Calculated properties

Al2Co3Si3O12 in Ia-3d was studied in r2SCAN+U, where its T_N equals 11 K, its molecular-field ordering temperature equals 15 K, its paramagnetic Curie–Weiss temperature equals 3.9 K, its bandwidth of spin-wave excitations equals 3.6 meV and its fastest spin-wave speed equals 0.62 km s⁻¹.
PdTl2F8 in C2/m was studied in r2SCAN, where its T_N equals 77 K, its molecular-field ordering temperature equals 115 K, its paramagnetic Curie–Weiss temperature equals -127 K, its bandwidth of spin-wave excitations equals 31 meV, its fastest spin-wave speed equals 21 km s⁻¹ and its spin-wave velocity along the slowest direction equals 7.1 km s⁻¹.
Within r2SCAN+rVV10, Cs2TcIBr5 in I4mm is found to have a T_N of 20 K, a molecular-field ordering temperature of 29 K, a paramagnetic Curie–Weiss temperature of -50 K, a bandwidth of spin-wave excitations of 6.8 meV, a fastest spin-wave speed of 5.5 km s⁻¹ and a spin-wave velocity along the slowest direction of 2.7 km s⁻¹.
In3TiHf2 in Cmmm was studied in r2SCAN, where its T_N equals 243 K, its molecular-field ordering temperature equals 307 K and its paramagnetic Curie–Weiss temperature equals -103 K.
Within r2SCAN, IrRbF5 in C2/c is found to have a T_N of 3.2 K, a molecular-field ordering temperature of 4.7 K, a paramagnetic Curie–Weiss temperature of -5.1 K, a bandwidth of spin-wave excitations of 2.5 meV, a fastest spin-wave speed of 1.1 km s⁻¹ and a spin-wave velocity along the slowest direction of 0.85 km s⁻¹.
Within r2SCAN+U, MgNi2F6 in P-31m is found to have a T_N of 9.8 K, a molecular-field ordering temperature of 17 K, a paramagnetic Curie–Weiss temperature of 14 K, a bandwidth of spin-wave excitations of 8.3 meV, a fastest spin-wave speed of 0.43 km s⁻¹ and a spin-wave velocity along the slowest direction of 0.29 km s⁻¹.
Within r2SCAN+U, Au2NiF8 in P21/c is found to have a T_N of 5.5 K, a molecular-field ordering temperature of 9.3 K, a paramagnetic Curie–Weiss temperature of -8.4 K, a bandwidth of spin-wave excitations of 2.6 meV, a fastest spin-wave speed of 2.2 km s⁻¹ and a spin-wave velocity along the slowest direction of 0.30 km s⁻¹.
In experiments on PdAs2O6 (P-31m), the Néel temperature is 140 K (from susceptibility and heat capacity, on a powder). PdAs2O6 in P-31m was studied in r2SCAN, where its T_N equals 140 K, its molecular-field ordering temperature equals 194 K, its paramagnetic Curie–Weiss temperature equals -194 K, its bandwidth of spin-wave excitations equals 50 meV, its fastest spin-wave speed equals 36 km s⁻¹ and its spin-wave velocity along the slowest direction equals 26 km s⁻¹.
Al2NiO4 in Imma was studied in r2SCAN+U, where its T_N equals 7.9 K, its molecular-field ordering temperature equals 20 K, its paramagnetic Curie–Weiss temperature equals -37 K, its bandwidth of spin-wave excitations equals 6.1 meV and its fastest spin-wave speed equals 2.2 km s⁻¹.
MoK2OCl5 in Pnma was studied in r2SCAN+U+rVV10, where its T_N equals 2.0 K, its molecular-field ordering temperature equals 5.6 K, its paramagnetic Curie–Weiss temperature equals -5.3 K, its bandwidth of spin-wave excitations equals 2.9 meV, its fastest spin-wave speed equals 2.1 km s⁻¹ and its spin-wave velocity along the slowest direction equals 0.57 km s⁻¹.
Within r2SCAN+U, La2FeGaO6 in P21/c is found to have a T_N of 18 K, a molecular-field ordering temperature of 43 K, a paramagnetic Curie–Weiss temperature of -119 K, a bandwidth of spin-wave excitations of 8.4 meV and a fastest spin-wave speed of 5.0 km s⁻¹.
VKRb3Cl6 in R-3c was studied in r2SCAN+U+rVV10, where its T_N equals 0.71 K, its molecular-field ordering temperature equals 0.98 K, its paramagnetic Curie–Weiss temperature equals -0.78 K, its bandwidth of spin-wave excitations equals 0.19 meV, its fastest spin-wave speed equals 0.14 km s⁻¹ and its spin-wave velocity along the slowest direction equals 0.08 km s⁻¹.
Co2Na5O5 in C2/c was studied in r2SCAN, where its T_N equals 55 K, its molecular-field ordering temperature equals 322 K, its paramagnetic Curie–Weiss temperature equals -69 K and its fastest spin-wave speed equals 9.3 km s⁻¹.